DFT (r2SCAN) run on NiSiP₂ in P1̄, no. 2 finished: mass per unit volume = 4.13 g/cm3, energy of cohesion = 4.32 eV per atom, N(EF) = 0.153 per eV per atom
DFT (r2SCAN) run on LuCrB₄ in Pbam, no. 55 finished: average volume per atom = 9.4 A^3/atom
Boltzmann equation in PET-MAD, on a structure that the potential relaxed and DFT didn't run on LiLuO2 in Pnma, temperature: 300 finished: orientationally averaged κph at T = 300 K from the BTE with MLIP force constants = 6.71 W/m·K, κL along the highest-κL direction (BTE, MLIP, 300 K) = 9.02 W/m·K, lowest directional lattice thermal conductivity at 300 K from the Boltzmann transport equation with a machine-learning interatomic potential = 5.42 W/m·K, highest-to-lowest directional ratio of lattice thermal conductivity κl at 300 K obtained by solving the BTE with a machine learning potential (MLP) = 1.67, orientation-averaged phonon thermal conductivity at 300 K excluding phonon-isotope scattering (BTE with MLIP force constants) = 6.73 W/m·K, average phonon linewidth as a percentage of frequency at 300 K from a BTE calculation with a machine learning potential (MLP) = 2.8 %
DFT (r2SCAN) run on Sr₆NiCdSn in Immm, no. 71 finished: mass per unit volume = 4.05 g/cm3, decomposition energy (negative if stable) = 86 meV/atom, energy of cohesion = 2.44 eV per atom, N(EF) = 0.59 per eV per atom
r²SCAN, averaged at 300 K run on BiInS₃ in R3m, no. 160 finished: average hole effective mass = 1.14 mₑ
DFT (PBEsol) run on CeNi₄Ga in Cmmm, no. 65 finished: e-ph-limited resistivity at 300 K, minimised over current direction = 23.46 uOhm cm, ρ_max/ρ_min over crystal directions = 1.70, electron-phonon resistivity at 77 K in the Ziman approximation = 4.74 uOhm cm, temperature coefficient of the phonon-limited resistivity at 300 K = 0.36 % per K, Drude scattering time τ at 300 K = 17.1 fs, unscreened plasma energy ħω_p calculated with the PBEsol functional = 3.14 eV
hybrid DFT (HSE06) run on cubic Rb₂Te finished: theoretical bandgap energy = 2.66 eV [experiment: Rb2Te (phase not stated): band gap 3.3 eV]
DFT (LDA) run on CdAlInSe₄ in I4̄, no. 82 finished: formation energy = -0.66 eV per atom
revTPSS run on zinc-blende GaP in F-43m, +1.6% biaxial strain in the (001) plane finished: electron band mass = 0.32 mₑ [experiment: unstrained GaP (F-43m): electron mass 0.35 m_e (298 K)]
DFT (r2SCAN) run on La₃Sn₂Si in C2/m, no. 12 finished: lowest plasma frequency ωp along any direction = 1.44 eV, intraband plasma frequency maximised over crystal directions = 2.39 eV, r.m.s. velocity on the Fermi surface = 2.78 10⁵ m/s, ρ × λ = 42.7 10⁻¹⁶ Ω m², minimum ρλ over the transport axes = 28.3 10⁻¹⁶ Ω m², (ρλ)_max (worst axis) = 68.2 10⁻¹⁶ Ω m²
rev-vdW-DF2 run on C₂N₄S₂ in C2/m, no. 12 finished: mass per unit volume = 1.91 g/cm3
DFT (PBE) run on CoAgAl₃ in P3m1, no. 156 finished: density of electronic states g(E) within roughly 0.2 eV on either side of the Fermi level = 0.276 states/eV per atom
GW (G0W0 from PBE) run on rock-salt SrSe finished: theoretical smallest valence-to-conduction band gap at the same k-point = 4.096 eV [experiment: smallest direct gap 4.47 eV (NaCl structure, 2 K, at X)]
DFT (r2SCAN) run on K2S2 in P-62m finished: high-frequency dielectric constant ε∞ = 3.01
PET-OMAD-S (machine-learned potential) run on LiMgPtSn in F4̄3m, no. 216 finished: average volume per atom = 16.5 A^3/atom [experiment: volume 16.36 Å³/atom (diffraction)]
HSE06, of the electrons alone, at long wavelengths run on Ba2Si in Fm-3m finished: refractive index anisotropy (Δn) = 0.000, refraction index = 3.340
DFT (PBEsol) run on (010) ordered In₀.₂₅Ga₀.₂₅Al₀.₅P surface in Cm, no. 8, 4.0 Å film finished: valence band maximum below the vacuum level = 5.73 eV
DFT (PBE) run on Hf₄Co₇Ge₆ in Im3̄m, no. 229, neutral vacant Co site (Va_Co) (4-fold site), 34-atom cell, from the pure elements (remark: doubtful: it includes the strain energy of another functional's geometry) finished: ΔEf = 1.41 eV
hybrid DFT (HSE06) run on Cu₂ZnTiS₄ in I4̄, no. 82 finished: theoretical bandgap energy = 2.34 eV
r²SCAN+rVV10 run on Rb₂KAu₃P₂ in R3̄m, no. 166 finished: mass per unit volume = 6.42 g/cm3, decomposition energy (negative if stable) = 26 meV/atom, energy of cohesion = 3.17 eV per atom
DFT (r2SCAN) run on B2 ScRu, -0.5% biaxial strain in the (001) plane finished: average volume per atom = 16.2 A^3/atom [experiment: unstrained ScRu (Pm-3m): volume 16.43 Å³/atom (diffraction)]
DFT (LDA) run on chalcopyrite LiInTe₂ finished: average volume per atom = 31.0 A^3/atom
PET-OMAD-S (machine-learned potential) run on Ti₃NbC₄ in Pm3̄m, no. 221 finished: Voigt–Reuss–Hill shear modulus = 163.7 GPa, isotropic Young's modulus in the Voigt–Reuss–Hill (VRH) scheme = 403.2 GPa, ω_max(Γ) of the simulation cell = 634.3 cm-1, energy of mixing ΔE_mix (reference states: TiC and NbC, both in space group Fm3̄m) = -34.02 meV/atom, ν_VRH = 0.232, isotropic aggregate VP = 8.991 km/s [experiment: Ti0.75Nb0.25C (alloy, Fm-3m): Young's modulus 497 GPa (nanoindentation)]
r²SCAN+rVV10 run on WPo₃O₉ in P3̄, no. 147 finished: min ω_opt(Γ) = 43 cm-1, ω_max(Γ) with LO–TO splitting = 863 cm-1, smallest eigenvalue of the total (electronic + ionic) static dielectric tensor = 14.77
DFT (PBEsol) run on γ-VH2 in Fm-3m finished: formation energy = -0.31 eV per atom
AM05 run on GaN, -2.25% biaxial strain in the (0001) plane, other dimensions held finished: theoretical bandgap energy = 2.21 eV [experiment: unstrained GaN (P63mc): band gap 3.3 eV (0 K, direct)]
DFT (r2SCAN) run on Cs2Na2HgSe2 in P3m1 finished: theoretical Eg^dir = 1.12 eV
DFT (r2SCAN) run on NaSiBO₄ in P6₃, no. 173 finished: mass per unit volume = 2.89 g/cm3, decomposition energy (negative if stable) = 17 meV/atom, energy of cohesion = 6.04 eV per atom
a learned potential, which relaxed it where DFT didn't run on MoRe in Pm3̄m, no. 221 finished: volume from machine-learning force field relaxation without DFT refinement = 15.11 A^3/atom, energy of formation from structural optimisation using only a machine-learning force field = 0.091 eV per atom, ΔE_hull from MLFF-only structural relaxation = 91 meV/atom
DFT (PBE) run on (010) InGaAlAs₃ surface in Imm2, no. 44, 4.2 Å film finished: theoretical bandgap energy = 1.33 eV
DFT (PBE) run on ordered Rb₀.₅Na₀.₅FeO₂ in P2₁, no. 4 finished: mass per unit volume = 3.81 g/cm3, decomposition energy (negative if stable) = 22 meV/atom, energy of cohesion = 4.52 eV per atom
DFT (PBE) run on Fe(OH)Cl in Pmc2₁, no. 26 finished: mass per unit volume = 3.23 g/cm3, decomposition energy (negative if stable) = 98 meV/atom, energy of cohesion = 3.79 eV per atom